DFT results

## InGaN2 (R3m), +1% uniaxial strain along [0001]
revPBE results
calculated direct gap Eg,dir: 0.234 eV
measured: In0.5Ga0.5N (alloy, wurtzite, P63mc): band gap = 1.75 eV (film, 295 K, optical absorption)

## magnesium zinc oxide Mg5ZnO6 (C2/m), (100) surface, slab thickness = 19.2 Å
PBE results
calculated direct gap Eg,dir: 3.291 eV

## platinum sulfide PtS2 (P-3m1), sheet, 4-layer slab
HSE03 results
calculated direct gap Eg,dir: 1.462 eV

## SnSb2Te4, sheet, two monolayers stacked with a 180° twist, tellurium above deeper-lying tellurium
LDA results
calculated direct gap Eg,dir: 0.377 eV

## zinc-blende BeS (F-43m), -1.5% uniaxial strain along [111]
PBE results
calculated direct gap Eg,dir: 5.466 eV

## CaCN2 (R-3m), on the lattice of CdCN2
PBE0@PBE results
calculated direct gap Eg,dir: 6.560 eV

## rock-salt SrTe (Fm-3m), biaxially strained by -0.8% in the (001) plane
WC results
calculated direct gap Eg,dir: 2.287 eV
measured: unstrained SrTe (Fm-3m): smallest direct gap = 3.6 eV (optical spectroscopy)

## CsCdBr3 (P63/mmc)
LDA results
calculated direct gap Eg,dir: 2.666 eV
measured: optical gap = 4.1 eV (experimental value quoted from earlier work)